At the r²SCAN level, CaMnSiS4 (space group Cmcm) shows an atomic volume of 22.7 A^3/atom.

According to r²SCAN, Heusler ScCo₂Sn has a per-atom electron population of the occupied Sn(5p) states of 3.3 and a centroid of the occupied Sn 5p PDOS (EF = 0) of -3.76 eV.

According to LDA, 3R-niobium diselenide has a mean density of states in a window of roughly ±0.4 eV centred on EF of 0.718 states/eV per atom.

According to r²SCAN, the V-Rh-Pt compound VRh₂Pt (space group Amm2) has an optical reflectivity R at 450 nm of 73 %, an optical reflectivity R at 550 nm of 72 %, an optical reflectivity R at 633 nm of 71 % and an optical reflectivity R at 650 nm of 70 %.

According to r2SCAN+rVV10 shifted to the HSE06 gap, Cs₂US₂Br₄ (space group C2/m) has a 589 nm refractive index for polarization 30° off the c-axis of 2.05, a n (E ∥ b, λ = 589 nm) of 2.07 and a refractive index at 589 nm in a direction 32° from the a axis of 2.29.

At the r²SCAN level, CaNiAl6 (space group P4/mmm) shows an avg. Im ε_inter for λ from 800 to 2500 nm of 25.

According to HSE06, silver gallium arsenide (Ag₅GaAs) (space group P4/mmm) has a computed bandgap energy of 0.00 eV.

According to r²SCAN, the (013) facet of Hf-V-W compound HfVW (space group Imma) has an E_surf of 2.71 J m⁻².

According to r2SCAN+rVV10, a self-trapped hole in AuSeO3 (space group P-1) has a trapping energy E_trap of 0.13 eV, a trap level above the valence band edge of 0.42 eV and a strain energy of the distorted lattice of 0.29 eV.

According to r²SCAN, Mn2Ga9 (space group P21/c) has an atomic volume of 16.9 A^3/atom.

At the r²SCAN level, gallium niobium oxide (Ga₂NbO₅) (space group Pna2₁) shows a net spin moment of 0.00 μB/atom.

According to r2SCAN with spin–orbit coupling, conduction electrons in tetradymite (Bi₂Te₂S) (remark: The undoped crystal's own electrons and holes change the coefficient by 10 μV/K or more up to 10¹⁸ per cm³ at 300 K, up to 10¹⁹ at 600 K and up to 10¹⁹ at 900 K, and the second set's often at heavier doping and lower temperature too. Those values hang on the gap, and on giving electrons and holes the same relaxation time. r2SCAN usually makes a gap too narrow. HSE06 gives these bands a gap of 0.18 eV) has a thermoelectric power at 600 K and a carrier density of 1e+19 cm⁻³ of -176 uV/K and a thermoelectric power at 600 K and a carrier density of 1e+20 cm⁻³ of -83 uV/K.

According to r²SCAN, La₂N₂Te (space group C2/c) has a computed direct band gap with SOC of 1.01 eV.

According to r²SCAN, europium silver antimonide (EuAg₄Sb₂) (space group R-3m) (remark: metallic, and in good metals electrons carry most of the heat) has a bulk-to-shear modulus ratio of 3.74, a longitudinal speed of sound of 3.06 km s⁻¹, a sound velocity vT (shear mode) of 1.36 km s⁻¹, an average speed of sound of 1.53 km s⁻¹, a Debye temperature of 161 K and a κL,min of 0.40 W/m-K.

According to r²SCAN, aluminum vanadium sulfide (AlV₄S₈) (space group F-43m) has a NN Al–S separation of 2.26 Å and a NN V–S separation of 2.30 Å.

According to r²SCAN, strontium nickel fluoride (SrNiF₆) (space group R-3m) (-3% isotropic strain within the (11-20) plane) has a lowest optical-branch frequency at the BZ center (negative for an imaginary mode) of -57.65 1/cm, an average ε∞ of 3.069 and an isotropically averaged refractive index n(λ → ∞) of 1.752.

At the HSE06 level, calcium bismuth telluride (CaBiTe₃) (space group C2/m) (remark: doubtful: it relaxed to a cell whose proportions differ from the given one's by over 8%) shows an atomic volume of 41.1 A^3/atom.

According to vdW-DF2, TiBr₂I₂ (space group Cmmm) (remark: doubtful: the gap is so narrow that the bands may be inverted) has an average electron effective mass of 0.52 m0.

At the HSE06 level, Co at the Bi position in barium bismuth tantalum oxide (Ba₂BiTaO₆) (space group R-3) (1/4 substitution) (remark: doubtful: the moment doesn't fit the electron count, so bands are partly filled on this k-mesh) shows a computed largest eigenvalue gap in the neighborhood of the Fermi level of 3.021 eV, a computed energy of the lowest unoccupied state relative to the highest occupied state of 0.000 eV, a total spin magnetic moment of the cell of 3.25 Bohr magnetons and a largest single-site spin moment (m_max) of 2.757 Bohr magnetons. In experiments on Ba2BiTaO6 (R-3), the band gap is 3.2 eV (film, 40 nm, optical absorption).

According to r2SCAN+rVV10, CsDy(C₂O₄)(SO₄)·H₂O (space group P2₁/c) has a per-atom electron population of the occupied Cs(5p) states of 6.0, a DOS-weighted average of E − E_VBM over occupied Cs 5p states of -5.54 eV, a per-atom electron population of the occupied Dy(5d) states of 1.2, a DOS-weighted average of E − E_VBM over occupied Dy 5d states of -4.15 eV, a per-atom electron population of the occupied H(1s) states of 0.4 and a DOS-weighted average of E − E_VBM over occupied H 1s states of -6.83 eV.

At the r²SCAN level, cobalt manganese nitride (Co₃MnN₄) (space group I-42m) shows an absolute value of the nuclear quadrupole coupling constant of nitrogen of 0.268 MHz and a highest pure quadrupole resonance frequency of nitrogen of 0.218 MHz.

According to r²SCAN, vanadium iridium germanide (V₆IrGe) (space group Pm-3) has a V–V nearest-neighbor distance of 2.35 Å, a NN V–Ir separation of 2.65 Å and a NN V–Ge separation of 2.66 Å.

At the PET-OMAD-S+D3(BJ) (machine-learned potential) level, HfZrTiS6 (space group Cm) shows a compression modulus of 50 GPa.

According to GGA-PBEsol, the Hf-Zn-Ga compound Hf₂ZnGa (space group Amm2) has a lowest optical-branch frequency at the BZ center (negative for an imaginary mode) of 93.86 1/cm.

According to r2SCAN with spin–orbit coupling, BaAs2P (space group C2/m) (remark: The undoped crystal's own electrons and holes change the coefficient by 10 μV/K or more up to 10¹⁸ per cm³ at 600 K and up to 10¹⁹ at 900 K, and the second set's often at heavier doping and lower temperature too. Those values, of which some even have their sign reversed, hang on the gap, and on giving electrons and holes the same relaxation time. r2SCAN usually makes a gap too narrow. HSE06 gives these bands a gap of 0.91 eV) has a Seebeck coefficient S of the undoped material at 300 K along the principal axis of lowest conductivity of 342 uV/K, a Seebeck coefficient S of the undoped material at 600 K along the principal axis of lowest conductivity of 56 uV/K and a Seebeck coefficient S of the undoped material at 900 K along the principal axis of lowest conductivity of -95 uV/K.

At the r²SCAN level, the Ba-Pd-In compound Ba₃PdIn (space group C2/m) shows a site-projected magnetic moment of In of 0.05 Bohr magnetons.

At the r²SCAN level, Th₂Mn₂Ge₂C (space group C2/m) shows a main component Vzz of the EFG tensor at C of -1.24 ×10²¹ V/m² and an asymmetry parameter η of the C EFG tensor of 0.32.

According to r²SCAN, the Hf-Nb compound HfNb₁₁ (space group Cmmm) has an ε1 at 633 nm of -4.6 and an imaginary relative permittivity (2nk) at 633 nm of 15.

According to r2SCAN+U, nickel cobalt iron oxide (NiCoFeO₄) (space group Imma) (temperature: 300 K) has an a-axis κph within one 100 nm crystallite of 18 W/m-K, a b-axis lattice thermal conductivity of a single 100 nm grain of 16 W/m-K and a lattice thermal conductivity along the c axis within a single 100 nm grain of 15 W/m-K.

At the r²SCAN level, Mg2In3CrS8 (space group R-3m) shows a ΔE_hull of 18 meV atom⁻¹, an E_coh per atom of 3.77 eV atom⁻¹ and a ρ of 3.86 g/cm3.

According to r²SCAN, the Ho-Au-In compound HoAuIn (space group P-62m) has an average Bader volume per Ho atom of 16.8 Å3, an average Bader volume per Au atom of 27.9 Å3 and an average Bader volume per In atom of 22.4 Å3.

According to GGA-PBEsol, the Ca-Cu-Al compound CaCu₂Al (space group P6₃/mmc) has a ρ(300 K) of 6.8 μΩ·cm.